Computed values

compound & space group & case & functional & remark & result & experiment \\
\hline
ZnBr2 (zinc(II) bromide) & I4_1/acd & H interstitial defect (H_{i}), in the growth that favours it most & r²SCAN+rVV10 with HSE06 band edges & - & ΔHf (EF = E_VBM + Eg/2) 2.03 eV & - \\
Sm3NiGaS7 & P6_3 & - & HSE06 & 4f levels left out & calculated minimum direct band gap 3.00 eV & - \\
CdAs2 (cadmium diarsenide) & I4_122 & Hf-for-Cd substitution (Hf_{Cd}), 1 in 8 & PBEsol & doubtful & total magnetic moment per cell 0.145 Bohr magnetons; maximum atom-resolved spin moment 0.042 Bohr magnetons & - \\
Co7Al3 & C2/m & (100) facet & r2SCAN & - & vacuum work function 4.4 eV & - \\
Y8IrIn2 & C2/m & - & r2SCAN & - & density of states at the Fermi level with spin-orbit coupling 0.76 per eV per atom & - \\
W(110)/La2SiO5(100) & - & - & r²SCAN+rVV10 & this method failed a lab check: a work of adhesion's change between two substrates & reversible work per unit area to separate the interface into two free surfaces 1.39 J m-2; work of adhesion (capped at twice the metal surface energy) 1.39 J m-2; θc 130 degrees & - \\
Mg5Zr3 & P4/mmm & - & r2SCAN & - & second-order elastic constant C11 114 GPa; second-order elastic constant C12 17.8 GPa; second-order elastic constant C13 44.0 GPa; second-order elastic constant C33 67.5 GPa; second-order elastic constant C44 54.8 GPa; second-order elastic constant C66 21.2 GPa & - \\
CaNiH3 & Pm-3m & - & r2SCAN & - & 3d-projected local density of states at the Fermi level per eV per calcium atom 0.17; 3d-projected local density of states at the Fermi level per eV per nickel atom 0.45; 1s-projected local density of states at the Fermi level per eV per hydrogen atom 0.043 & - \\
BaNiZn2 & Cmcm & - & r2SCAN & - & average volume per atom 22 Å³ per atom & - \\
La2Mn2Co15 & R-3m & - & r2SCAN & - & calculated electronic band gap 0.0 eV & - \\
Ni5Pt6 & P2/m & - & r2SCAN & - & 3d-projected local density of states at the Fermi level per eV per nickel atom 1.09; 5d-projected local density of states at the Fermi level per eV per platinum atom 0.51 & - \\
LaGaTe2 & Pmn2_1 & - & LDA+SOC & - & average electron effective mass 0.50 mₑ & - \\
AuAsSe & Pca2_1 & - & r²SCAN + spin-orbit coupling & The undoped crystal's own electrons and holes change the coefficient by 10 μV/K or more up to 10¹⁹ per cm³ at 600 K and up to 10¹⁹ at 900 K, and the second set's often at heavier doping and lower temperature too. Those values, of which some even have their sign reversed, hang on the gap, and on giving electrons and holes the same relaxation time. r2SCAN usually makes a gap too narrow. HSE06 gives these bands a gap of 0.71 eV & undoped Seebeck coefficient at 300 K in the density-of-states scattering model -582 μV K⁻¹; undoped Seebeck coefficient at 600 K in the density-of-states scattering model -318 μV K⁻¹; undoped Seebeck coefficient at 900 K in the density-of-states scattering model -212 μV K⁻¹ & - \\
GeSe3S & Ama2 & - & r2SCAN & - & calculated electronic band gap 1.6 eV & - \\
Zr2TaRh & P4/mmm & - & r2SCAN & - & second-order elastic constant C11 208 GPa; second-order elastic constant C12 156 GPa; second-order elastic constant C13 121 GPa; second-order elastic constant C33 202 GPa; second-order elastic constant C44 71.3 GPa; second-order elastic constant C66 65.3 GPa & - \\
Cd3Be2S5 & Imm2 & - & HSE06 & - & calculated electronic band gap 2.9 eV & - \\
La2Sn2O7 (lanthanum stannate) & Fd-3m & - & r²SCAN, harmonic & - & r2SCAN-calculated lowest optical vibrational frequency at Γ (minus sign for imaginary modes) 68 cm⁻¹; r2SCAN wavenumber of the highest optical mode at Γ excluding the non-analytical term 686 cm⁻¹; lowest r2SCAN phonon frequency at zone-boundary points q = G/2 (negative if imaginary) 70 cm⁻¹; largest imaginary phonon frequency (r2SCAN, given as negative, 0 if none) 0 cm⁻¹; highest lattice vibrational frequency from the r2SCAN meta-GGA 703 cm⁻¹; r²SCAN mean phonon frequency 324 cm⁻¹ & - \\
SrAg2Te2 & P-3m1 & (10-11) surface, 3.5 Å film & HSE06 & - & surface IP 4.6 eV & - \\
Hf2Zr2O & P4/mmm & - & r2SCAN & - & plasma energy ħω_p 4.59 eV; √⟨v_F²⟩ 4.75 ×10⁵ m/s; bulk resistivity × electron mean free path 11.4 ×10⁻¹⁶ Ω m²; minimum plasma energy ħω_p 4.51 eV; largest principal plasma frequency 4.62 eV; resistivity–mean free path product along the best axis 11.3 ×10⁻¹⁶ Ω m² & - \\
bcc molybdenum & - & -3% uniaxial strain along [001] & EAM (force field) & - & average volume per atom 15 Å³ per atom & unstrained Mo (Im-3m): volume 15.58 Å³/atom (diffraction) \\
BiTaO4 & P-1 & - & r2SCAN & - & second-order elastic constant C45 -4.4 GPa; second-order elastic constant C46 -4.7 GPa; second-order elastic constant C56 -7.2 GPa & - \\
Li4BaAs2 & R-3m & - & GW (G0W0 from PBEsol) & - & calculated electronic band gap 1.2 eV & - \\
As2TeSe2 & C2/m & - & r2SCAN & - & enthalpy of formation -0.1 eV atom⁻¹ & - \\
Pt2Ta9S6 & P-62m & - & r2SCAN & - & closest Ta–S contact distance 2.36 Å; closest Pt–Ta contact distance 2.62 Å & - \\